Computed values

Compound  Symmetry  System  Method  Remark  Average volume per atom [Å³/atom]  expt.
AgFrF5  C2/m, monoclinic  (010) biaxial strain, ε = -1%  HISS  -  18.9  -
Zn3ZrY2  P-3m1, trigonal  -  DFT (r2SCAN)  -  21.1  -
Ga2In4As3Sb3  P3m1, trigonal  uniaxial [1-100] strain of -0.5%  PET-OMat-S (machine-learned potential)  -  31.1  -
CuKCs2F6 double perovskite  -  (111) biaxial strain, ε = -1.6%  r2SCAN+rVV10  -  17.2  -
Zr2YN3  I4/mmm, tetragonal  (001) biaxial strain, ε = -1%  WC  -  12.4  -
TeSe2  C2, monoclinic  -  SevenNet-l3i5+D3(BJ) (machine-learned potential)  doubtful: it relaxed to a cell whose proportions differ from the given one's by over 8%  27.4  -
GaBrCl  C2/m, monoclinic  -  r2SCAN+rVV10  -  28.9  -
AuRb3I2  Immm, orthorhombic  -  r2SCAN+rVV10  -  46.0  -
Tm6CoBi2  P-62m  -  r2SCAN+rVV10  -  25.9  -
Fe2BiGdO6  Pmn2_1, orthorhombic  -  hybrid DFT (HSE06)  -  11.7  -
Mg2TaO3  P-3m1  -  DFT (PBEsol)  -  9.7  -
Ga2PdRhTi2  P-6m2, hexagonal  -  DFT (r2SCAN)  -  14.7  -
wurtzite BeO  P63mc  -2% biaxial strain in the (10-10) plane  rMS-RPBEl  -  6.9  unstrained BeO (P63mc): volume = 6.90 Å³/atom (diffraction)
AuRbF6  R-3m, rhombohedral  -  DFT (r2SCAN)  -  16.3  -
MoCs2OCl5  I4mm, tetragonal  -  DFT (r2SCAN)  -  30.2  -
vanadium disulfide  R-3m, rhombohedral  -  r2SCAN+D3(BJ)  -  17.7  -
niobium arsenide  I4_1md, tetragonal  -  DFT (r2SCAN)  -  17.6  volume = 17.39 Å³/atom (diffraction)
CuPd9Ti2  P4/mmm, tetragonal  -  DFT (r2SCAN)  -  14.6  -
Ba6SbS4  Cmcm, orthorhombic  -  r2SCAN+rVV10  -  36.1  -
Al3BNP3  Cm, monoclinic  (010) biaxial strain, ε = -1%  PET-MAD-S 1.6 (machine-learned potential)  -  15.4  -
AlGa4BAs4Sb2  Cm, monoclinic  -  DFT (r2SCAN)  -  22.9  -
Zn3Cd2Se5  I-4m2, tetragonal  (001) biaxial strain, ε = +2.4%  hybrid DFT (HSE06)  -  25.8  -
Co2Ru3Os3Sc4  R-3m, rhombohedral  m/n superlattice, m = 1, n = 1  DFT (r2SCAN)  -  15.7  -
SnNi2As  Pbcm, orthorhombic  -  r2SCAN+rVV10  -  15.2  -
Ag3Pt  Pm-3m, cubic  pressurized to 8 GPa  DFT (LDA)  -  15.0  -
TiSnPtS6  R3  +1% biaxial strain in the (0001) plane  rev-vdW-DF2  -  20.9  -
MoTaN  P4/nmm, tetragonal  -  DFT (r2SCAN)  -  12.3  volume = 12.34 Å³/atom (diffraction)
Rb3TeF  Pm-3m, cubic  (001) biaxial strain, ε = +3%  DFT (LDA)  -  32.1  -
SrZnC2N4  Cmcm, orthorhombic  -  DFT (r2SCAN)  -  14.3  -
Ga2BP3  Cmc21  -  MS0  -  16.9  -
indium oxide  C2/m, monoclinic  -  DFT (PBEsol)  -  12.3  In2O3 (R-3c): volume = 12.61 Å³/atom (diffraction)
Pb0.938Cr0.062S  Fm-3m, cubic  random-alloy phase  r2SCAN+rVV10  -  25.7  -